formula; space group; system; functional; remark; result; experimental value
BaMg2Bi2; P-3m1, no. 164; -; DD-r²SCANH with spin-orbit coupling; -; excess of the least direct gap over the band gap by DD-r2SCANH 0.00 eV; -
ZnFeTi(PO4)3; R3c, no. 161; -; r²SCAN+U; -; "mean phonon frequency (Zn) 131 cm-1; mean phonon frequency (Fe) 267 cm-1; mean phonon frequency (Ti) 335 cm-1; mean phonon frequency (P) 644 cm-1; mean phonon frequency (O) 509 cm-1"; -
EuOsSi2; P21/m, no. 11; -; DFT (r2SCAN); -; "largest atomic moment 6.66 μB; magnetisation 0.00 T; size of the spin polarisation at Fermi level 0.00 %; lead of parallel spins over the best other order -21 meV per magnetic atom"; -
Pb2Sn2SeTe3; R3m; -; MACE-MPA-0 (machine-learned potential); -; "shear modulus (Hill average) 15.23 GPa; Young's modulus (Hill average) 39.43 GPa; elastic constant C11 58.21 GPa; elastic constant C12 21.87 GPa; elastic constant C13 23.51 GPa; elastic constant C33 38.88 GPa"; -
CaMn4O6; P21, no. 4; -; r²SCAN+U and HSE06; -; "electronic permittivity 4.92; ionic permittivity 13.2; refractive index 2.22; birefringence 0.338; reflectance below the gap 0.143; electronic polarisability 16.6 Å³ per formula unit"; -
CuMn2InTe4; I-42m, no. 121; -; DFT (PBEsol); -; net magnetic moment 0.0 μB/atom; -
Ba2Ag3Sn5; P-4m2; -; DFT (r2SCAN); -; "plasma frequency 3.79 eV; rms Fermi velocity 7.16 ×10⁵ m/s; resistivity times mean free path 26.3 ×10⁻¹⁶ Ω m²; lowest plasma frequency 2.13 eV; highest plasma frequency 4.39 eV; resistivity times mean free path along best axis 20.5 ×10⁻¹⁶ Ω m²"; -
CsKLi2ZrTe4; P2, no. 3; -; PET-OMAD-S (machine-learned potential); -; lowest optical phonon at the zone centre (negative if imaginary) 30.38 cm⁻¹; -
Ni5Se8; F-43m; -; DFT (r2SCAN); -; states at the Fermi level 0.53 per eV per atom; -
MgAg2SiSe4; I-4, no. 82; -; DFT (r2SCAN); -; formation energy -0.6 eV/atom; -
cubic zinc telluride (110)/orthorhombic bismuth indate (010) junction; -; -; r²SCAN+rVV10 with HSE06 band edges; -; valence offset (film less substrate) 1.64 eV; -
MgTi2; I4/mmm; -; DFT (r2SCAN); -; "interband ε2 (0.5 eV) 35; interband ε2 (0.75 eV) 40; interband ε2 (1 eV) 43; interband ε2 (1.25 eV) 36; interband ε2 (1.5 eV) 32; interband ε2 (2 eV) 25"; -
Cs2LiNp2S6; C2/m, no. 12; -; r²SCAN+rVV10; -; "nearest neighbours (Np–S) 2.64 Å; nearest neighbours (Li–S) 2.78 Å; nearest neighbours (Cs–S) 3.46 Å"; -
CaScPt2Al; I-4m2, no. 119; -; DFT (r2SCAN); -; volume 20 Å³/atom; -
RuAsTe; P21/c; -; r²SCAN with spin–orbit coupling; The undoped crystal's own electrons and holes change the coefficient by 10 μV/K or more up to 10¹⁹ per cm³ at 900 K, and the second set's often at heavier doping and lower temperature too. Those values hang on the gap, and on giving electrons and holes the same relaxation time. r2SCAN usually makes a gap too narrow. HSE06 gives these bands a gap of 1.60 eV; "undoped Seebeck coefficient (best conducting, 600 K) -325 μV/K; undoped Seebeck coefficient (best conducting, 900 K) -272 μV/K; undoped Seebeck coefficient (second, 600 K) -296 μV/K; undoped Seebeck coefficient (second, 900 K) -247 μV/K; undoped Seebeck coefficient (third, 600 K) -153 μV/K; undoped Seebeck coefficient (third, 900 K) -207 μV/K"; -
ZrNiGa2; Cmcm; -; DFT (r2SCAN); -; "electrons per atom (filled shells, Zr 4d) 3.1; band centre from the Fermi level (filled shells, Zr 4d) -2.64 eV; electrons per atom (filled shells, Ni 3d) 8.8; band centre from the Fermi level (filled shells, Ni 3d) -2.52 eV; electrons per atom (filled shells, Ga 4s) 1.1; band centre from the Fermi level (filled shells, Ga 4s) -7.50 eV"; -
Co5Ga; C2/m, no. 12; -; DFT (r2SCAN); -; "elastic constant (C44) 66.2 GPa; elastic constant (C55) 71.4 GPa; elastic constant (C66) 92.2 GPa; elastic constant (C15) 52.0 GPa; elastic constant (C25) -49.6 GPa; elastic constant (C35) 1.1 GPa"; -
Cs2Pt(CN)4; Imma; -; DFT (r2SCAN); -; "electron density of states mass 1.1 m_e; effective density of conduction states at 300 K 2.7e+19 per cm³; distance to the next conduction band 2.03 eV; hole mass 1.7 m_e; hole density of states mass 7.1 m_e; effective density of valence states at 300 K 4.7e+20 per cm³"; -
Mn2TiO6; P-31m, no. 162; (0001) facet, terminated by a half-occupied layer of Ti over 3 O; r²SCAN+U; -; surface energy 1.1 J/m2; -
SrN6; Fddd, no. 70; -; MN12-SX; -; computed smallest direct gap 4.973 eV; -
3R-CaSi2; R-3m, no. 166; (10-11) facet, terminated by Si over Ca; DFT (r2SCAN); -; tensile surface stress averaged over directions 0.5 N/m; -
Ba3Ag2Te4; C2/m, no. 12; -; r²SCAN with spin–orbit coupling; -; "undoped Seebeck coefficient (best conducting, 900 K) -435 μV/K; undoped Seebeck coefficient (second, 900 K) -163 μV/K; undoped Seebeck coefficient (third, 900 K) 566 μV/K"; -
Ba2UNpS6; P21/c, no. 14; -; r²SCAN+rVV10; -; "mean Bader basin volume (Ba) 27.4 Å³; mean Bader basin volume (U) 18.4 Å³; mean Bader basin volume (Np) 20.1 Å³; mean Bader basin volume (S) 30.9 Å³"; -
Sb4S3Se2Te; P3m1; +1.5% uniaxial strain along [1-100]; BEEF-vdW; -; "energy relative to the unstrained cell 0.952 meV/atom; uniaxial stress, positive in tension 0.590 GPa"; -
BaIrIn2; R3m; (11-20) surface, 9.3 Å film; DFT (PBEsol); -; density of states within about 0.2 eV of the Fermi level 0.795 states/eV per atom; -
Ba2BiInS5; Cmc21; -; HSEsol; -; "lattice constant a 4.132 Å; lattice constant b 18.226 Å; lattice constant c 12.705 Å"; a = 4.253, b = 18.252, c = 12.685 Å (293 K, diffraction, on the paper's own axes)
CrMn2Si6; C222, no. 21; -; DFT (r2SCAN); -; "electron density of states mass 5.2 m_e; effective density of conduction states at 300 K 2.9e+20 per cm³; distance to the next conduction band of its spin 0.15 eV; hole mass 2.1 m_e; hole density of states mass 6.9 m_e; effective density of valence states at 300 K 4.5e+20 per cm³"; -
TlLuSe2; R-3m, no. 166; -; HSE06+D3; -; formation energy -1.5 eV/atom; -
Hf2ZrAu6; C2/m; -; DFT (r2SCAN); -; "field gradient's asymmetry (Hf) 0.21; field gradient Vzz (Zr) -1.87 ×10²¹ V/m²; field gradient's asymmetry (Zr) 0.34"; -
BaSr3Ir; Cmc21, no. 36; -; r²SCAN+rVV10; -; "magnetisation 0.015 T; spin polarisation at Fermi level -2 %"; -
V2Mn3Al; Cmmm, no. 65; under uniaxial strain of -0.8% in the [100] direction; PET-OMat-S (machine-learned potential); -; lowest optical phonon at the zone centre (negative if imaginary) 167.8 cm⁻¹; -
Ca6RhGa2; P-62m; -; DFT (r2SCAN); -; "reflectance (450 nm) 52 %; reflectance (550 nm) 64 %; reflectance (633 nm) 65 %; reflectance (650 nm) 65 %"; -